[r2SCAN+D3(BJ)] YPd2Tl3 (space group P6/mmm, hexagonal): density of states within about 0.2 eV of the Fermi energy = 0.426 states/eV per atom
[PBEsol] Sr3C (space group Cmme), at 2 GPa: density of states within about 0.2 eV of the Fermi energy = 1.074 states/eV per atom
[LDA] Ru5Ni (space group P-6m2, hexagonal), at 20 GPa: density of states within about 0.2 eV of the Fermi energy = 0.866 states/eV per atom
[r2SCAN] Zr2AgCu (space group P4mm, tetragonal), on the lattice of Ti2AgCu: density of states within about 0.2 eV of the Fermi energy = 0.483 states/eV per atom, avg. Fermi velocity vF = 5.598 10⁵ m/s, direction-averaged Drude plasma frequency = 5.443 eV, Drude plasma frequency for light polarized in the basal plane = 5.529 eV, Drude plasma energy ħω_p along the c axis = 5.269 eV, direction-averaged resistivity scaling figure of merit (ρ0λ) = 10.43 10⁻¹⁶ Ω m²
[PBEsol] Ta3Nb2Rh (space group P4/mmm): density of states within about 0.2 eV of the Fermi energy = 0.825 states/eV per atom
[r2SCAN] MoAs2 (space group C2/m, monoclinic), -2% biaxial strain in the (010) plane: density of states within about 0.2 eV of the Fermi energy = 0.350 states/eV per atom, strain energy per atom = 15.36 meV per atom, average in-plane stress (σxx + σyy)/2 (tensile > 0) = -7.238 GPa
[HSE06] Ru2Ge (space group P-62m, hexagonal): density of states within about 0.2 eV of the Fermi energy = 0.289 states/eV per atom, Hill shear modulus = 106.6 GPa, VRH Young's modulus = 281.1 GPa, elastic stiffness constant C11 = 387.5 GPa, elastic stiffness constant C12 = 244.1 GPa, elastic stiffness constant C13 = 171.3 GPa
[HSE06] ZrGaAl2 (space group I4/mmm, tetragonal), at 20 GPa: density of states within about 0.2 eV of the Fermi energy = 0.238 states/eV per atom, avg. Fermi velocity vF = 8.199 10⁵ m/s
[WC] PbGa2 (space group I4/mmm, tetragonal): density of states within about 0.2 eV of the Fermi energy = 0.469 states/eV per atom
[HSE06] Sc3SiSe, (100) film, about 15 Å thick (on the ordered crystal's own axes), with Y for the outermost Sc: density of states within about 0.2 eV of the Fermi energy = 0.598 states/eV per atom
[r2SCAN+rVV10] PdAgSb4 (space group P4/mmm): density of states within about 0.2 eV of the Fermi energy = 0.404 states/eV per atom
[SG4] PdPtBr6 (space group R-3): density of states within about 0.2 eV of the Fermi energy = 0.729 states/eV per atom
[rev-vdW-DF2] Hf3SSe3Te2 (space group Cm, monoclinic), +1.6% biaxial strain in the (100) plane, other dimensions held: density of states within about 0.2 eV of the Fermi energy = 0.090 states/eV per atom, strain energy per atom = 2.943 meV per atom, average in-plane stress (σxx + σyy)/2 (tensile > 0) = 1.222 GPa
[PBEsol] Y2NiAl4Ge2 (space group I4/mmm, tetragonal): density of states within about 0.2 eV of the Fermi energy = 0.347 states/eV per atom
[HLE17] Zr2AgIn (space group P4/mmm): density of states within about 0.2 eV of the Fermi energy = 0.861 states/eV per atom, avg. Fermi velocity vF = 3.242 10⁵ m/s
[MS-PBEl] HfTiMo2N2 (space group Pm, monoclinic): density of states within about 0.2 eV of the Fermi energy = 0.430 states/eV per atom
[PBEsol] TaAu2Pd (space group Pmmn, orthorhombic), on the lattice of TaPt2Pd: density of states within about 0.2 eV of the Fermi energy = 0.567 states/eV per atom
[PBEsol] Cu2Sb-type MnAlGe: density of states within about 0.2 eV of the Fermi energy = 0.570 states/eV per atom, spin polarization near EF = -45.94 %, maximum spin magnetic moment on a single atom = 1.803 μB; vs expt.: ordered moment = 1.4 μB (powder, for Mn, neutron diffraction)
[r2SCAN+D3(BJ)+SOC] Hf4Zr (space group I4/m): density of states within about 0.2 eV of the Fermi energy = 1.323 states/eV per atom
[r2SCAN] CaAg2Si2 (space group I4/mmm, tetragonal), -2.4% biaxial strain in the (100) plane: density of states within about 0.2 eV of the Fermi energy = 0.262 states/eV per atom, strain energy per atom = 12.92 meV per atom, average in-plane stress (σxx + σyy)/2 (tensile > 0) = -4.710 GPa
[r2SCAN+SOC] Y2AlSi (space group Amm2, orthorhombic): density of states within about 0.2 eV of the Fermi energy = 0.616 states/eV per atom, avg. Fermi velocity vF = 3.384 10⁵ m/s
[optB86b-vdW] ScGeSbTe4 (space group R3m): density of states within about 0.2 eV of the Fermi energy = 0.120 states/eV per atom
[HSE06] MgScGa (space group P-62m, hexagonal): density of states within about 0.2 eV of the Fermi energy = 0.142 states/eV per atom
[r2SCAN-L] VFe (space group P4/nmm, tetragonal) (remark: doubtful): density of states within about 0.2 eV of the Fermi energy = 0.545 states/eV per atom, avg. Fermi velocity vF = 3.755 10⁵ m/s, spin polarization near EF = -3.08 %, maximum spin magnetic moment on a single atom = 2.095 μB; vs expt.: VFe (Pm-3m): ordered moment = 0.91 μB (for Fe, ordered alloy, average Fe moment)